Simulation summary

[r2SCAN+rVV10] Rb4TlCl5 (space group I4/m): volume = 34.4 Å³/atom
[HSE06] Sr2ZnAsP (space group Cmc21): theoretical smallest direct gap = 1.46 eV, theoretical Eg (with SOC) = 1.44 eV
[HSE06] a-SiN1.333, Ti interstitial defect (Ti_i) (remark: this method missed its lab check in oxides; a learned potential made the glass): standard deviation of the site distribution of vertical levels for the +3 to +2 transition, referenced to the valence band top = 0.56 eV, standard deviation of the site distribution of vertical levels for the +2 to +3 transition, referenced to the valence band top = 0.45 eV, standard deviation of the site distribution of vertical levels for the +1 to +2 transition, referenced to the valence band top = 0.65 eV, standard deviation of the site distribution of vertical levels for the +1 to 0 transition, referenced to the valence band top = 0.38 eV, standard deviation of the site distribution of vertical levels for the 0 to +1 transition, referenced to the valence band top = 0.25 eV
[r2SCAN+U+rVV10] TlCo2CrCl8 (space group R-3): conduction-band effective mass = 4.20 mₑ
[r2SCAN] CuAu5Si (space group P4/mmm): unscreened Drude ħω_p = 7.29 eV, quasi-static Q_LSPR (−ε1/ε2) at 633 nm = 1.6, solar absorptance of an opaque sample = 23 %, visible transmittance T_vis at a film thickness of 10 nm = 37 %, hyperbolic window width = 0.00 eV, mean interband ε″ (800–2500 nm) = 35
[r2SCAN+rVV10] a-Hf–Si–Ta–O (18.1 at.% Hf, 11.8 at.% Si, 3 at.% Ta and 67.2 at.% O) (remark: a learned potential made the glass): density = 6.36 g/cc
[HSE06] Fe2P (space group I4/mcm): theoretical VBM–CBM gap = 0.00 eV; vs expt.: Fe2P (P-62m): band gap 0 eV (metallic, no gap)
[PBEsol] MgZn2Al2O6 (space group R3m): volume = 10.5 Å³/atom
[r2SCAN with HSE06 band edges] MgSeO3 (space group Pnma), substitutional Li impurity at the Mg site (Li_Mg), at the defect's most favorable μ limit (remark: further charges may be stable): defect formation energy with EF halfway between the VBM and CBM = -0.21 eV
[PET-OMat-S (machine-learned potential)] SrCaSb4 (space group P-1): wavenumber of the lowest-lying optical phonon at the Brillouin zone centre (negative if imaginary) = 34.07 cm⁻¹
[r2SCAN+rVV10 with HSE06 band edges] R-3m BaGeF6(11-20) on Fm-3m GeTe(111): valence band offset of BaGeF6 with respect to GeTe = -6.23 eV, conduction band offset of BaGeF6 with respect to GeTe = 2.04 eV
[r2SCAN] CaFeAl9 (space group P63/mmc): E_f = -0.17 eV atom⁻¹
[r2SCAN] Co3Pt4Cu (space group P4/mmm): μ_Cu = 0.04 μ_B
[HSE06] ZrWO5 (space group C2/c): E_f = -2.67 eV atom⁻¹
[r2SCAN] La2CuPdO6 (space group P21/c): E_f = -2.23 eV atom⁻¹
[r2SCAN] NiCu5Zn6 (space group Cmmm): shortest Ni–Zn distance = 2.48 Å, shortest Cu–Zn distance = 2.50 Å
[r2SCAN] Fr3Rb2AtO6 (space group C2/m): effective mass of holes at an angle of 2° to [101] = 2.7 mₑ, effective mass of holes at an angle of 2° to [10−1] = 11 mₑ, hole mass along the b-axis = 43 mₑ
[r2SCAN+rVV10] Tl3TaSe3S (space group R3m): shortest Ta–S distance = 2.26 Å, shortest Ta–Se distance = 2.41 Å, shortest Tl–S distance = 3.09 Å
[r2SCAN] Cs2Na3TlO4 (space group P21/c): shortest Tl–O distance = 2.16 Å, shortest Na–O distance = 2.26 Å, shortest Cs–O distance = 2.97 Å
[r2SCAN+rVV10] C14H10N4O4 (space group P-1): average volume of carbon atoms by Bader partitioning = 9.2 Å³, average volume of hydrogen atoms by Bader partitioning = 4.8 Å³, average volume of oxygen atoms by Bader partitioning = 17.0 Å³, average volume of nitrogen atoms by Bader partitioning = 18.0 Å³
[LDA] HfAgZn (space group P-6m2): volume = 16.4 Å³/atom
[a dielectric-dependent hybrid + SOC] junction between BaHf0.5Ti0.5O3 and SrZrO3 on SrZrO3(001): valence band offset of BaHf0.5Ti0.5O3 with respect to SrZrO3 = 0.498 eV, theoretical band gap of BaHf0.5Ti0.5O3 = 4.174 eV, theoretical band gap of SrZrO3 = 5.925 eV
[r2SCAN+rVV10] Cs3PrY2Se6 (space group C2/m): shortest Y–Se distance = 2.89 Å, shortest Pr–Se distance = 2.98 Å, shortest Cs–Se distance = 3.53 Å
[r2SCAN+rVV10] NaTbSe2 (space group R-3m), T/K = 600: median vg of heat-carrying phonons along the direction of lowest κ = 1.2 km/s, median lifetime of phonons carrying heat along the worst-conducting direction = 5.9 ps